First-principles data

Na<sub>3</sub>OCl [#221], +1.5% (001) biaxial strain
functional: DFT (PBEsol)
volume per atom: 18 Å³/atom
experiment: unstrained Na3OCl (Pm-3m): volume 18.18 Å³/atom (diffraction)

B1 magnesium monosulfide
functional: AM05
ε(0): 15
experiment: static permittivity 11 (rock salt)

AlBN<sub>2</sub> [#115], +3% (001) biaxial strain
functional: DFT (PBEsol)
G<sub>VRH</sub>: 168.6 GPa
Hill-averaged Young's modulus: 407.0 GPa
stiffness matrix element C11: 470.4 GPa
stiffness matrix element C12: 42.16 GPa
stiffness matrix element C13: 160.2 GPa

ordered In<sub>1.5</sub>Al<sub>0.5</sub>O<sub>3</sub> [#146], Al<sub>i</sub>[0], 40 atoms/cell
functional: DFT (PBE)
theoretical largest energy gap near the Fermi level: 1.178 eV
theoretical highest occupied to lowest unoccupied eigenvalue gap: 0.000 eV

barium chlorate [#43]
functional: HSE06 hybrid DFT
theoretical band gap E<sub>g</sub>: 7.1 eV

SnCuLu [#186]
functional: DFT (PBE)
ΔH<sub>f</sub>: -0.5 eV atom⁻¹

Ga<sub>2</sub>RuNb [#119], at the lattice parameters of NbRuAl<sub>2</sub>
functional: DFT (PBEsol)
remark: without LO-TO splitting
top zone-centre optical mode: 232 1/cm

MnTiO3 [R3c]
functional: r2SCAN meta-GGA
largest local magnetic moment (spin contribution): 4.416 μB
experiment: ordered moment 3.9 μB (for Mn, 2 K, neutron diffraction)

strontium monosilicide [#63]
functional: DFT (PBEsol)
a-axis lattice constant: 4.741 Å
lattice constant b: 11.27 Å
c lattice constant: 4.003 Å
ρ: 3.593 g cm⁻³
⟨d<sub>NN</sub>⟩: 2.843 Å
experiment: a = 4.826, b = 11.337, c = 4.052 Å (on the paper's own axes), density 3.47 g/cm³ (CrB type (CaSi isotype), single crystal, X-ray density)

Al<sub>2</sub>CuSrSi [#107]
functional: r2SCAN meta-GGA
ρ: 4.07 g cm⁻³
energy above the convex hull of competing phases: -5 meV atom⁻¹
energy of cohesion: 3.91 eV atom⁻¹
D(E<sub>F</sub>): 0.24 per eV per atom

Ga<sub>2</sub>Y [#191]
functional: r2SCAN meta-GGA
ρ: 6.07 g cm⁻³
energy of cohesion: 4.04 eV atom⁻¹
D(E<sub>F</sub>): 0.358 per eV per atom

NbNaN<sub>2</sub> [#166]
functional: DFT (PBEsol)
m<sub>e</sub>*: 0.60 m_0